Calculated properties

Within HSE06 hybrid DFT, SrMgSi in Pnma, no. 62 is found to have a theoretical VBM–CBM gap of 0.36 eV.

Within HSEsol+SOC, Mo4WAl in C2/m (-2% biaxial strain in the (001) plane) is found to have a DOS within ~0.2 eV of E_F of 0.404 states/eV per atom.

monolayer palladium disulfide stacked on monolayer cadmium iodide was studied in r2SCAN+rVV10, where its interlayer binding energy per unit area equals 11.71 meV Å⁻², its separation between the two sheets equals 3.504 angstrom and its potential step due to the interface dipole equals 0.07 eV.

L12 Ag3Au in Pm-3m, no. 221 was studied in r2SCAN meta-GGA, where its n(Ag 4d) per atom summed over filled states equals 9.9, its centroid of the occupied Ag 4d PDOS (E_F = 0) equals -4.71 eV, its n(Au 5d) per atom summed over filled states equals 9.8 and its centroid of the occupied Au 5d PDOS (E_F = 0) equals -4.33 eV.

In experiments on TaAl3 (I4/mmm), the volume is 15.75 Å³/atom (293 K, diffraction). TaAl3 in P63/mmc was studied in PET-OMat-S (machine-learned potential), where its V/N equals 16.1 Å³ per atom.

Within r2SCAN meta-GGA, ZrReSi in P-62m, no. 189 is found to have a V/N of 16.0 Å³ per atom.

Ba2Zn3AlGe4 in P-4m2, no. 115 was studied in r2SCAN meta-GGA, where its B_0 equals 61 GPa.

Experimentally, Sm (R-3m) has an ordered moment of 0.1 μB (rhombohedral, for Sm). alpha-Sm in R-3m was studied in r2SCAN0 (remark: 4f moments left out), where its Sm spin magnetic moment m_s equals 0.35 μB.

C15H14N4O in P21, no. 4 was studied in r2SCAN+rVV10, where its Bader partial charge averaged over C sites equals 0.29 e, its Bader partial charge averaged over H sites equals 0.08 e, its Bader partial charge averaged over O sites equals -1.16 e and its Bader partial charge averaged over N sites equals -1.07 e.

TeAsCl in P3m1, no. 156 was studied in PBEsol+D3(BJ) (remark: without LO-TO splitting), where its ω_max(Γ) equals 252 1/cm.

Sr3MgFe2O9 in P-3m1, no. 164 (-3% biaxial strain parallel to (0001)) was studied in LAK, where its conduction-band effective mass equals 0.63 m0.

Within r2SCAN meta-GGA, the (110) surface of fluorite-type PtAl2 in Fm-3m is found to have an E_vac − E_F of 4.58 eV.